DFT results

Crystal  Space group  System  Functional  Remark  Result  experiment
Zr2Mn2Zn6CuHg  R3m, #160  1 + 1 superlattice  SevenNet-l3i5 (machine-learned potential)  -  cell volume per atom 16.3 Å^3/atom  -
Sc3HfRh4  R-3m, #166  -  r2SCAN  -  Hf–Rh nearest-neighbor distance 2.76 angstrom; Sc–Rh nearest-neighbor distance 2.77 angstrom  -
K2CaEuSb2  P-4m2  -  r²SCAN+rVV10  -  distance to the convex hull 36 meV atom⁻¹; cohesive energy per atom 2.94 eV per atom; density 3.58 g/cm³; formation energy per atom including spin-orbit coupling -0.932 eV per atom  -
TaRh3Zn2  Cmmm, #65  -  r2SCAN  -  electronic density of states at the Fermi level N(EF) 0.29 per eV per atom  -
LaBi3Se6  P21/m  -  r²SCAN+rVV10  -  formation enthalpy -0.92 eV per atom  -
δ-Sb2Te  -  -  r²SCAN with spin–orbit coupling  The undoped crystal's own electrons and holes change the coefficient by 10 μV/K or more up to 10¹⁹ per cm³ at 300 K, up to 10²⁰ at 600 K and up to 10²⁰ at 900 K, and the second set's often at heavier doping and lower temperature too. Those values, of which some even have their sign reversed, hang on the gap, and on giving electrons and holes the same relaxation time. r2SCAN usually makes a gap too narrow  undoped Seebeck coefficient at room temperature in the density-of-states scattering model 89 μV/K; undoped Seebeck coefficient at 600 K in the density-of-states scattering model 55 μV/K; undoped Seebeck coefficient at 900 K in the density-of-states scattering model 40 μV/K  -
β-NaFeO2-type zinc germanium nitride  -  -  G0W0 with the Wannier-Mott model (from r²SCAN)  with the binding by the Wannier-Mott model  calculated optical gap E_opt from G_0W_0 plus the Bethe-Salpeter equation 3.39 eV; energy of the lowest-lying direct excitonic state at the G₀W₀+BSE level 3.39 eV  band gap = 3.2 eV
PbTe  P63/mmc  -1% uniaxial strain along [0001]  WC  -  cell volume per atom 33.7 Å^3/atom  unstrained PbTe (Fm-3m): volume = 33.73 Å³/atom (diffraction)
CuGa  C2/m  -  r2SCAN  -  hyperbolic spectral bandwidth Δ(ħω) 0.00 eV; interband ε2 averaged over 800–2500 nm 42  -
Y8NSe4S3  R-3m  -  r2SCAN  -  bulk modulus 92 GPa  -
SrPtCuGa2  P4/nmm  +1.5% biaxial strain in the (001) plane  PBEsol  -  strain-induced change in total energy 1.844 meV atom⁻¹; avg. in-plane stress (+ = tension) 0.907 GPa  -
HfNbB4  Immm, #71  -  r2SCAN  -  hyperbolic spectral bandwidth Δ(ħω) 0.00 eV; interband ε2 averaged over 800–2500 nm 30  -
Sc4In4Te7Se  R3m, #160  -  r²SCANh  -  calculated minimum direct band gap 0.775 eV  -
ordered In0.625Ga0.375As  Pmm2, #25  Pmm2 order with 38% unlike pairs  SCAN+rVV10  -  calculated bandgap 0.00 eV  -
Li2UMo2O10  P-1  -  r2SCAN  -  cell volume per atom 15.2 Å^3/atom  volume = 15.17 Å³/atom (diffraction)
Sc11Mg9Ag4  Cmmm, #65  -  r2SCAN  -  Sc 3d PDOS at EF (states/eV/Sc atom) 1.29; Ag 4d PDOS at EF (states/eV/Ag atom) 0.041  -
C20H15I2NO  P-1, #2  -  r²SCAN+rVV10  -  cell volume per atom 11.8 Å^3/atom  -
Cmc21 MoP2(111) on Pnma Sb2S3(100)  -  -  r²SCAN+rVV10 with HSE06 band edges  this method failed a lab check: a barrier's change between two metals on one substrate  electron Schottky barrier 0.516 eV; hole Schottky barrier 1.27 eV  -
YbNiO3  P2_1/c, #14  -  r²SCAN+U  -  C44 108 GPa; C55 67.1 GPa; C66 98.8 GPa; C15 0.3 GPa; C25 -5.5 GPa; C35 5.2 GPa  -
Ca3Ag2F8  P2/m, #10  -  r2SCAN  -  distance to the convex hull 106 meV atom⁻¹; cohesive energy per atom 4.65 eV per atom; density 3.44 g/cm³  -
CsGeO6I  P312, #149  -  r2SCAN  -  formation enthalpy -1.18 eV per atom  -
Rb2SnW3O12  C2, #5  -  r2SCAN  -  Rb-site Vzz -1.77 ×10²¹ V/m²; Rb quadrupolar asymmetry parameter ηQ 0.66; absolute value of eQV_zz/h at the rubidium nucleus 5.70 MHz; maximum rubidium nuclear quadrupole resonance (NQR) frequency 3.05 MHz; Sn-site Vzz -1.42 ×10²¹ V/m²; Sn quadrupolar asymmetry parameter ηQ 0.72  -
cobalt monoboride (CoB)  Pnma, #62  -  PBEsol  -  Debye temperature (elastic) 780.2 K  Debye temperature = 696 K (calorimetric, low-temperature specific heat)
LaSeF  P63/mmc  Br on Se's site, in the growth that favours it most  r²SCAN with HSE06 band edges  further charges may be stable  E_form (EF at midgap) -1.02 eV  -
CrNi3Sb4  P-3m1, #164  -  r2SCAN  -  Drude plasma frequency 4.69 eV; rms electron group velocity at EF 5.91 ×10⁵ m/s; ρ0λ product 14.3 ×10⁻¹⁶ Ω m²; ħω_p,min 3.77 eV; Drude plasma energy (maximum over directions) 5.08 eV; ρλ along the most favorable axis 12.3 ×10⁻¹⁶ Ω m²  -
CuMn2(AsO4)2  P-1, #2  -  r²SCAN+U shifted to the HSE06 gap  -  static refractive index n(0) 1.86; ion-clamped dielectric constant 3.48; real refractive index (589 nm) 1.94; long-wavelength refractive-index anisotropy 0.168; birefringence Δn at 589 nm 0.250; reciprocal dispersive power 8.6  -
BaWC2  P1, #1  -  r²SCAN+rVV10  -  density 7.48 g/cm³; electronic density of states at the Fermi level N(EF) 0.32 per eV per atom  -
CaPd2Zn3  P6/mmm, #191  -  r2SCAN  -  absolute value of eQV_zz/h at the palladium nucleus 12.4 MHz; maximum palladium nuclear quadrupole resonance (NQR) frequency 3.71 MHz; Zn-site Vzz 7.03 ×10²¹ V/m²; Zn quadrupolar asymmetry parameter ηQ 0.48; absolute value of eQV_zz/h at the zinc nucleus 20.7 MHz; maximum zinc nuclear quadrupole resonance (NQR) frequency 5.97 MHz  -
V5Pd  Cmmm  at 1.5 GPa  r2SCAN  -  lowest optical-branch frequency at the BZ center (negative for an imaginary mode) 145.6 cm^-1  -
Ag3Sn  I4/mmm, #139  -  SCAN+rVV10  -  density of states N(E) averaged over approximately EF ± 0.2 eV 0.275 states/eV per atom; avg. Fermi velocity vF 9.509 10⁵ m/s  -
KSc2F7  Cmmm, #65  p-type transport  r²SCAN with spin–orbit coupling  The holes are so heavy that they may hop rather than move in bands, which the calculation assumes  S (300 K, doping 1e+18 cm⁻³) 837 μV/K; S (300 K, doping 1e+19 cm⁻³) 639 μV/K; S (300 K, doping 1e+20 cm⁻³) 441 μV/K; S (300 K, doping 1e+21 cm⁻³) 248 μV/K  -
Zn5GaAl6  P2/m, #10  -  r2SCAN  -  ⟨q_Bader⟩(Zn) -0.44 e; ⟨q_Bader⟩(Ga) -0.70 e; ⟨q_Bader⟩(Al) 0.48 e  -